Benchmark for fluorite-type LaH2 (Fm-3m)

Bulk modulus: calculated: PBE 62.49 GPa; HSE06 65.87 GPa; PET-OMat-S (machine-learned potential) 61.58 GPa; r²SCAN 64.09 GPa; optB88-vdW 70.14 GPa; PBEsol 67 GPa; PW91 61.54 GPa; PET-MAD-S 1.6 (machine-learned potential) 49.73 GPa; LDA 69.74 GPa; MACE-MPA-0 (machine-learned potential) 73.54 GPa; HSEsol 69.27 GPa; PBE+D3(BJ) 65.65 GPa; rev-vdW-DF2 69.96 GPa | measured: 66.7 GPa (at room temperature, by high-pressure x-ray diffraction)
Entropy at 300 K: calculated: PBEsol 47.73 J/(K mol LaH2); LDA 47.34 J/(K mol LaH2) | measured: 51.7 J/(mol K) (standard entropy, cubic, 298 K); 12.35 cal/(mol K) (standard entropy, 298 K)
Formation energy: calculated: rev-vdW-DF2 -0.666 eV/atom; r²SCAN -0.739 eV/atom; BEEF-vdW, with its ensemble's spread -0.593 eV/atom; r2SCAN+D3 -0.758 eV/atom; PBEsol -0.674 eV/atom; HSE06 -0.738 eV/atom; r2SCAN+rVV10 -0.752 eV/atom; PBE -0.629 eV/atom; LDA -0.754 eV/atom; PBE0 -0.753 eV/atom; MS2 -0.743 eV/atom; MACE-MPA-0 (machine-learned potential) -0.715 eV/atom; PET-OMat-S (machine-learned potential) -0.658 eV/atom; RPBE -0.559 eV/atom | measured: -208 kJ/mol, or -0.719 eV per atom (formation enthalpy, roughly); -48.3 kcal/mol, or -0.698 eV/atom (formation enthalpy, 298 K)
Thermal expansion at 300 K: calculated: PBEsol 5.333 10⁻⁶/K; LDA 4.684 10⁻⁶/K | measured: 10.6 10⁻⁶/K (300 to 923 K)
Density: calculated: r2SCAN+rVV10 5.2 g/cm³; PBE 5.16 g/cm³; PBEsol 5.344 g/cm³; r²SCAN 5.15 g/cm³ | measured: 5120 kg/m³, or 5.12 g/cm³; 5.14 g/cm³ (fcc)
Band gap: calculated: BEEF-vdW 0.00 eV; LDA 0.00 eV; HSE06 0.00 eV; r2SCAN+SOC 0.00 eV; r²SCAN 0.00 eV; AM05 0.00 eV; HSEsol 0.00 eV; PBEsol 0.00 eV; PBE 0.00 eV; r2SCAN+D4 0.00 eV; TPSS 0.00 eV; optB88-vdW 0.00 eV; r2SCAN-L 0.00 eV; PBE+SOC 0.00 eV | measured: 0 eV (a metal, no gap)
Resistivity at 300 K: calculated: r²SCAN 21.6 μΩ cm; PBEsol 15.92 μΩ cm | measured: 30 μΩ cm (295 K)
Volume: calculated: r2SCANh 15.16 Å³/atom; r²SCAN 15.16 Å³/atom; PBEsol 14.6 Å³/atom; PBE 15.11 Å³/atom; SevenNet-l3i5 (machine-learned potential) 15.07 Å³/atom; SevenNet-0 (machine-learned potential) 15.02 Å³/atom; MS-PBEl 15.14 Å³/atom; PBE0 15.06 Å³/atom; PW91 15.08 Å³/atom; rVV10 15.33 Å³/atom; BLYP 15.72 Å³/atom; LDA 14.31 Å³/atom; HSE06 15.04 Å³/atom; BEEF-vdW 15.26 Å³/atom | measured: 15.09 Å³/atom (diffraction)
Lattice constant a: calculated: r²SCAN 5.666 Å; LAK 5.741 Å; optB88-vdW 5.65 Å; HSE06+D3 5.566 Å; PBE0 5.654 Å; rev-vdW-DF2 5.634 Å; revTPSS 5.642 Å; LDA 5.557 Å; PBEsol 5.595 Å; B3LYP 5.714 Å; PBE 5.66 Å; optB86b-vdW 5.629 Å; HSE06 5.647 Å; MS2 5.631 Å | measured: 5.663 Å; 5.669 Å (X-ray powder camera); 5.646 Å (diffraction)
Debye temperature: calculated: PBE+D3(BJ) 339.5 K; LDA 333.7 K; HSEsol 358.9 K; optB88-vdW 348.3 K; PBE 342 K; PBEsol 337.3 K; PET-MAD-S 1.6 (machine-learned potential) 352.6 K; rev-vdW-DF2 344.5 K; PET-OMat-S (machine-learned potential) 330.6 K; r²SCAN 358 K; MACE-MPA-0 (machine-learned potential) 369.1 K; HSE06 361.5 K; PW91 344.3 K | measured: 243 K; 348 K (calorimetric, low-temperature heat capacity)